G0W0@r2SCAN run on P1 Si1 in No. 194, start: r²SCAN finished: minimum direct G0W0 band gap (r2SCAN starting point) = 2.51 eV, direct QP gap minus fundamental QP gap (G_0W_0 from r2SCAN) = 1.35 eV; vs experiment: P1 Si1 (Cmc21): band gap 1.71 eV
G0W0@r2SCAN run on F12 K1 Li3 Ti2 in No. 167, start: r²SCAN finished: minimum direct G0W0 band gap (r2SCAN starting point) = 9.91 eV, direct QP gap minus fundamental QP gap (G_0W_0 from r2SCAN) = 0.02 eV
G0W0@r2SCAN run on Bi2 O6 Sr1 in No. 162, start: r²SCAN finished: minimum direct G0W0 band gap (r2SCAN starting point) = 3.51 eV, direct QP gap minus fundamental QP gap (G_0W_0 from r2SCAN) = 0.20 eV
G0W0@r2SCAN run on Hf1 In2 S3 in No. 11, start: r²SCAN finished: minimum direct G0W0 band gap (r2SCAN starting point) = 1.13 eV, direct QP gap minus fundamental QP gap (G_0W_0 from r2SCAN) = 0.43 eV
G0W0@r2SCAN run on O4 Ti1 Tl4 in No. 82, start: r²SCAN finished: minimum direct G0W0 band gap (r2SCAN starting point) = 3.01 eV, direct QP gap minus fundamental QP gap (G_0W_0 from r2SCAN) = 0.20 eV